First-principles data

Zr2Ga2Al in Fdd2 / r2SCAN / compression modulus 122 GPa
ScCo<sub>4</sub>Al<sub>3</sub> in P4/mmm, tetragonal / r2SCAN / compression modulus 143 GPa
La<sub>2</sub>Ir<sub>2</sub>Al<sub>3</sub> in C2/m, monoclinic / r2SCAN / compression modulus 104 GPa
RbMnSe<sub>2</sub> in I-4m2, tetragonal / r2SCAN+rVV10 / compression modulus 33 GPa
Rh2Pt in Pnma / r2SCAN / compression modulus 281 GPa [observed: Rh0.66Pt0.33 (fcc solid solution, Fm-3m): bulk modulus = 259 GPa (300 K, synchrotron XRD in diamond anvil cell)]
TlMn<sub>3</sub>S<sub>6</sub> in P-3m1, trigonal / r2SCAN / compression modulus 30 GPa
ScPtZn<sub>2</sub> in Fm-3m, cubic / r2SCAN / compression modulus 141 GPa
AgV<sub>6</sub>O<sub>15</sub> in Cm, monoclinic / r2SCAN+U / compression modulus 90 GPa
La3ZnSi3 in Imm2 / r2SCAN / compression modulus 72 GPa
Sr<sub>2</sub>ZnAs<sub>2</sub> in Cmc2<sub>1</sub>, orthorhombic / r2SCAN+rVV10 / compression modulus 48 GPa
NiCo4VS8 in R3m / r2SCAN / compression modulus 123 GPa
Ag<sub>3</sub>SbSe<sub>2</sub>S<sub>2</sub> in C2, monoclinic / r2SCAN+rVV10 / compression modulus 39 GPa
chalcopyrite ZnGeP<sub>2</sub> / LDA / compression modulus 89 GPa [observed: bulk modulus = 79 GPa (energy-dispersive x-ray diffraction in a diamond anvil cell)]
SrGa2P2 in R-3m / PBEsol / compression modulus 65 GPa
TaNbS<sub>4</sub> in P-3m1, trigonal, 1 + 1 superlattice / rVV10 / compression modulus 48 GPa
Sc<sub>6</sub>IrAl<sub>3</sub> in P2<sub>1</sub>/m, monoclinic / r2SCAN / compression modulus 83 GPa
MgInF<sub>5</sub> in C2/c, monoclinic / r2SCAN / compression modulus 94 GPa
ScCu<sub>5</sub>Ga<sub>2</sub> in P4/mmm, tetragonal / r2SCAN / compression modulus 126 GPa
rock-salt ScSe in Fm-3m, cubic / r2SCAN / compression modulus 89 GPa
TaReC in P4/nmm, tetragonal / r2SCAN / compression modulus 350 GPa
SrZnS<sub>2</sub> in Pnma, orthorhombic / r2SCAN / compression modulus 45 GPa
La<sub>4</sub>Pd<sub>3</sub>Ga in Pmm2, orthorhombic / r2SCAN / compression modulus 63 GPa
Ni<sub>3</sub>Sn<sub>4</sub> in C2/m, monoclinic / AM05 / compression modulus 115 GPa
Ta<sub>3</sub>VC<sub>4</sub> in Pm-3m, cubic / PET-MAD-S 1.6 (machine-learned potential) / compression modulus 254 GPa